crystal  measured  theory  remark  result
a-(SnO2)0.539(SiO2)0.218(WO3)0.207(Ga2O3)0.036  -  r2SCAN+rVV10  a learned potential made the glass  ρ 5.486 g cm⁻³; modulus of elasticity 83.140 GPa; average cation coordination number 5.101; mean bond length 1.924 Å; formation energy -2.078 eV atom⁻¹
huntite-type yttrium aluminum borate  volume 9.02 Å³/atom (diffraction)  revPBE  -  volume 9.4 Å^3/atom